Reported measurements

compound, source, unit-cell volume [Å³]
"H4C2O (P-1, 56 atoms per cell, 150 K, diffraction)", experimental, 511.1
"BaB6 (cubic, Pm-3m, 7 atoms per cell)", experimental, 78.9
"MnInCu2 (Fm-3m, Z = 4, diffraction)", experimental, 240.3
"Mo3Re (β-W type, Pm-3n, Z = 2, at 22.3 at.% Re)", experimental, 126.4
"CaCuGe2O6 (P21/c, Z = 4, 298 K, diffraction)", experimental, 470.4
"Na2BaMn(PO4)2 (trigonal, triangular Mn layers, P-3m1, 14 atoms per cell, single crystal X-ray diffraction)", experimental, 177.7
"MgTa2O6 (tetragonal, FeTa2O6 type, P42/mnm, Z = 2)", experimental, 204.1
"C9H9ClO3 (P21, Z = 2, 122 K, diffraction)", experimental, 452.7
"Cu3Te2Br2O6 (C2/m, Z = 2, diffraction)", experimental, 457.8
"Nb3SnS6 (P6322, 20 atoms per cell, single crystal, single-crystal X-ray diffraction)", experimental, 416.2
"Pb3SO6 (P21/m, Z = 2, diffraction)", experimental, 324.7
"Co2MnGe (L2_1, Fm-3m, 16 atoms per cell)", experimental, 190.1
"SrMg2 (P63/mmc, Z = 4)", experimental, 378.8
"MgSc2Ga2 (P4/mbm, 10 atoms per cell, 293 K, diffraction)", experimental, 200.7
"Li2Te (cF12, Fm-3m, 12 atoms per cell)", experimental, 275.9
"V3Au (Pm-3m, Z = 1, diffraction)", experimental, 62.29